DFT results

formula  space group  case  functional  remark  result  expt.
titanium trisulfide  P2₁/m, monoclinic  -  r²SCAN+rVV10 and r²SCAN  -  electron Frohlich coupling 0.439; electron polaron binding 18 meV; electron polaron mass 0.96 m_e; hole Frohlich coupling 0.446; hole polaron binding 18 meV  -
Au2 Mg6 Pd1  P3̄m1, trigonal  -  r²SCAN  -  calculated band gap with spin-orbit coupling 0.00 eV  -
BN  F-43m  O on N's site next to Si on B's site  HSE  -  binding energy (positive if they attract) (Fermi level at the valence band's top) -0.93 eV; binding energy (positive if they attract) (Fermi level at mid-gap) -0.93 eV; binding energy (positive if they attract) (Fermi level at the conduction band's bottom) 1.90 eV; binding energy (positive if they attract) (between neutral defects) 2.38 eV  -
Al1 Sc1 Si1  Pnma, orthorhombic  -  r²SCAN  -  quadrupole coupling size (Al) 3.54 MHz; highest NQR line (Al) 0.992 MHz; field gradient Vzz (Si) 2.79 ×10²¹ V/m²; field gradient's asymmetry (Si) 0.20  -
C₆H₁₄Cl₆N₂Pt  R3̄m, rhombohedral  -  r²SCAN+rVV10  -  electron density of states mass 11 m_e; effective density of conduction states at 300 K 9.6e+20 per cm³; distance to the next conduction band 0.00 eV; hole mass 9.0 m_e; hole density of states mass 10 m_e; effective density of valence states at 300 K 8.2e+20 per cm³  -
CsLuMnO3  Cmcm  -  r²SCAN+U  -  energy above hull 54 meV/atom; density 6.09 g/cm³  -
C₁₅H₁₃Cl₄N₃Zn  Imm2, orthorhombic  -  r²SCAN+rVV10  -  field gradient Vzz (Zn) -1.43 ×10²¹ V/m²; field gradient's asymmetry (Zn) 0.25; quadrupole coupling size (Zn) 4.23 MHz; highest NQR line (Zn) 1.25 MHz  -
C3 Nb2 V2(001) slab  C2/m, monoclinic  10.0 Å film  r²SCAN+SOC  -  work function 3.8 eV  -
Au1 Ca1 La1 Te3  C2/m, monoclinic  -  r²SCAN+rVV10  -  band centre from the valence band top (filled shells, Te 5s) -11.07 eV; electrons per atom (filled shells, Te 5p) 4.8; band centre from the valence band top (filled shells, Te 5p) -2.53 eV  -
Ce1 Cl18 Nb6  R3̄, rhombohedral  -  r²SCAN+U  -  field gradient Vzz (Nb) -7.22 ×10²¹ V/m²; field gradient's asymmetry (Nb) 0.01; quadrupole coupling size (Nb) 55.9 MHz; highest NQR line (Nb) 9.31 MHz  -
tetradymite-type Bi2Te2Se  R-3m  Eu on Bi's site  r²SCAN+rVV10 with HSE06 band edges  further charges may be stable  unpaired electrons (charge 0) 6; unpaired electrons (charge -1) 7  -
Co6 F16 Na1 Y1  I422, tetragonal  -  r²SCAN+U  -  formation energy -2.7 eV/atom  -
K₀.₅Na₀.₅TaO₃/Sr₀.₅Pb₀.₅Hf₀.₅Ti₀.₅O₃ heterostructure, pseudomorphic on SrTiO₃(001)  -  -  a dielectric-dependent hybrid + spin-orbit coupling  -  hole barrier from the first layer into the second -1.286 eV; calculated first layer's gap 4.009 eV; calculated second layer's gap 3.354 eV  -
Y2MgGa  P4/mmm  -  r²SCAN  -  permittivity at 633 nm (ε1) -3.7; permittivity at 633 nm (ε2) 19  -
cubic TmMg(110) deposited on tetragonal AgInSe₂(101)  -  -  r²SCAN+rVV10 with HSE06 band edges  this method failed a lab check: a barrier's change between two metals on one substrate; 4f levels left out  electron barrier 0.38 eV; hole barrier 0.50 eV  -
Au4 In1 Zn3  Pmma, orthorhombic  -  r²SCAN  -  unscreened plasma energy of free electrons 8.03 eV; least unscreened plasma energy over polarisations 7.76 eV; lowest plasmon 11.05 eV; plasmonic quality −ε1/ε2 at 633 nm 0.92; sunlight absorbed by an opaque piece 20 %; daylight through a 10 nm film 17 %  -
Ca1 Mg2 Pd1  Cmcm, orthorhombic  -  r²SCAN  -  plasma frequency 5.25 eV; rms Fermi velocity 6.67 ×10⁵ m/s; resistivity times mean free path 13.2 ×10⁻¹⁶ Ω m²; lowest plasma frequency 4.49 eV; highest plasma frequency 6.27 eV; resistivity times mean free path along best axis 10.1 ×10⁻¹⁶ Ω m²  -
Ba1 Cd1 P2 Rb2  Pmc2₁, orthorhombic  -  r²SCAN+rVV10  -  hole mass (along a) 0.32 m_e; hole mass (along c) 0.85 m_e; hole mass (along b) 7.9 m_e  -
tin(IV) fluoride  I4₁/a, tetragonal  -  r²SCAN  -  volume 12 Å³/atom  SnF4 (I4/mmm): volume = 13.01 Å³/atom (diffraction)
double perovskite calcium magnesium tungstate  -  V(W) center  r²SCAN with HSE06 band edges  further charges may be stable  transition level above valence band (-2/-4) 3.14 eV; transition level below conduction band (-2/-4) 1.71 eV  -
As2 Ba1 Sb1  C2/m, monoclinic  -  HSE  -  density of states within about 0.2 eV of the Fermi level 0.021 states/eV per atom  -
Ca3 Se2 Te1  P3̄m1, trigonal  -  r²SCAN + spin-orbit coupling  -  undoped Seebeck coefficient (a, 900 K) -198 μV/K; undoped Seebeck coefficient (c, 900 K) -972 μV/K  -
Br1 H1 Hf1 Se1  R3m, rhombohedral  nanosheet, 1 layer  HSE06+BSE  -  binding energy of the lowest direct exciton 0.832 eV; energy of the lowest bright exciton 2.263 eV  -
Ag2 F6 Ni1 Sr1  P2₁/c, monoclinic  -  r²SCAN+U  -  calculated band gap 2.5 eV  -